First-principles data

ZnMgS2 (I-42d)
functional: PBE0
bandgap calculated with the PBE0 hybrid functional: 4.62 eV

Sc2ZnS4 (Fd-3m)
functional: DFT-r2SCAN
mass density: 3.26 g/cm³
energy above the convex hull of competing phases: 3 meV per atom
atomization energy per atom: 4.90 eV per atom

Au3TeI (P21/m)
functional: r²SCAN+rVV10
m_h* along the heaviest direction: 1.28 m_e
separation ΔE between the top valence band and the next lower band at the hole band edge: 0.06 eV
minimum energy separation to the next conduction band for states near the CBM: 0.78 eV
minimum splitting between the top two valence bands near the VBM: 0.02 eV
averaged effective mass of the heavier carrier type (electron or hole): 0.24 m_e

Hf2LiCsS5 (Cm)
functional: DFT-r2SCAN
electronic part of the relative permittivity (ε_el): 4.80

CoGe (Pm-3m)
functional: DFT-PBEsol
incompressibility: 174 GPa

zinc-blende AlP
functional: LAK
calculated energy band gap: 2.40 eV
experiment: band gap = 2.41 eV (zincblende, 300 K, indirect)

Pd2Ca5N6 (I4/mmm)
functional: DFT-PBE
total magnetic moment per atom: 0.00 μB per atom

SnK2Te5 (I4/mcm)
functional: r²SCAN+rVV10
mass density: 5.03 g/cm³
energy above the convex hull of competing phases: -20 meV per atom
atomization energy per atom: 2.88 eV per atom
experiment: density = 5.02 g/cm³ (tetragonal, X-ray density)

K5Th2F13 (C2/m)
functional: DFT-r2SCAN
atomic volume: 19.3 Å³ per atom

P4N2H4S4 (P1)
functional: r²SCAN+D4
calculated energy band gap: 2.74 eV

TaMnO3F (P2_1), double counting: following, kelvin: 600
functional: PBEsol+DMFT at 600 K
relative DMFT spectral weight of the magnetic ions at the poorer gap edge (taken as 0 for no gap or a gap set by a wide band): 1 %

CaOHF (P2_13), gap: HSE06, wavelength: 193, thickness: 500
functional: an independent-particle absorption spectrum (r²SCAN, shifted to HSE06's gap)
calculated optical absorption edge minus bandgap: 0.03 eV
n at 193 nm: 1.67
birefringence Δn at 193 nm: 0.000

ZnSnSe2 (P-4m2)
functional: PET-MAD-S 1.6 (machine-learned potential)
softest optical mode frequency at q = 0 (negative if unstable): 31.96 1/cm

trigonal Mo2ZrO8 (P-3m1)
functional: DFT-HSE06
total magnetic moment per atom: 0.00 μB per atom

TeSe5 (C2)
functional: r²SCAN, averaged at 300 K
mean hole effective mass m_h*: 0.30 m_e

MoAlSi (Fdd2)
functional: DFT-r2SCAN
atomic volume: 14.2 Å³ per atom

Al2GaCo2 (P3m1)
functional: MACE-MPA-0 (machine-learned potential)
softest optical mode frequency at q = 0 (negative if unstable): 144.8 1/cm

NbP (I41md), +2.25% biaxial strain in the (001) plane
functional: DFT-PBEsol
atomic volume: 15.9 Å³ per atom

Lu4O4SeS (C2/c)
functional: DFT-PBE
mass density: 9.01 g/cm³
atomization energy per atom: 6.54 eV per atom

Ir4BaSb12 (Im-3)
functional: DFT-r2SCAN
mass density: 9.35 g/cm³
energy above the convex hull of competing phases: 53 meV per atom
atomization energy per atom: 4.05 eV per atom
density of states at the Fermi level: 0.67 per eV per atom

Ag2HgZn (P4/mmm)
functional: DFT-r2SCAN
mass density: 11.43 g/cm³
atomization energy per atom: 1.90 eV per atom
density of states at the Fermi level: 0.25 per eV per atom

Mn4Ba3O9 (P-6m2)
functional: r²SCAN+U
mass density: 6.00 g/cm³

Ga2Au (Fm-3m), at 5 GPa
functional: DFT-r2SCAN
DOS near E_F (about ±0.2 eV): 0.275 states/eV per atom
mean Fermi speed: 11.68 10⁵ m/s
unscreened plasma energy averaged over polarisation directions: 7.821 eV
mean ρ_0 × λ over crystal directions: 11.04 10⁻¹⁶ Ω m²

TiSiO4 (F-43m)
functional: DFT-PBEsol
remark: doubtful
harmonic average of the effective mass of holes over crystal directions: 1.632 m_e

6H-SiC (P6_3mc), +1.6% biaxial strain in the (11-20) plane
functional: HSE06@PBE
calculated minimum direct band gap: 4.084 eV
experiment: unstrained SiC (3C, F-43m): smallest direct gap = 6.0 eV (298 K)

Sr8Ni8O23 (P1)
functional: r²SCAN+U
largest local moment: 0.76 Bohr magnetons
saturation magnetisation μ_0M_s: 0.00 T
ferromagnetic stabilization energy relative to the lowest competing magnetic order: -31 meV per magnetic atom

orthorhombic GeS, isolated sheet, 1 layer
functional: optB88-vdW
cleavage energy: 0.57 J m⁻²

VTl3Se4 (I-43m)
functional: DFT-HSE06
calculated energy band gap: 2.30 eV

CoNbSi (Pnma)
functional: DFT-PBEsol
calculated energy band gap: 0.00 eV

InP, at 6 GPa
functional: PET-OMAD-S (machine-learned potential)
modulus of rigidity (Hill average): 29.07 GPa
Young's modulus (Voigt–Reuss–Hill average): 78.87 GPa
stiffness matrix element C11: 114.7 GPa
stiffness matrix element C12: 80.00 GPa
stiffness matrix element C44: 41.07 GPa
VRH Poisson's ratio: 0.356
experiment: InP (F-43m) at ambient pressure: shear modulus = 34.3 GPa (isotropic average of measured elastic constants), Young's modulus = 89 GPa, Poisson's ratio = 0.292 (isotropic average of measured elastic constants); InP (cubic ZnS structure, F-43m) at ambient pressure: C12 = 57.6 GPa, C44 = 46 GPa; InP (zincblende, F-43m) at ambient pressure: C11 = 101.1 GPa (300 K)

NaPF6 (Fm-3m), +1.5% biaxial strain in the (001) plane
functional: DFT-PBEsol
remark: without LO-TO splitting
maximum zone-center phonon frequency (no LO-TO splitting): 811 1/cm

AlB2-type ZrB2, +0.5% biaxial strain in the (10-10) plane
functional: MACE-MPA-0 (machine-learned potential)
strain energy E_s: 0.967 meV per atom
mean in-plane stress (negative in compression): 2.957 GPa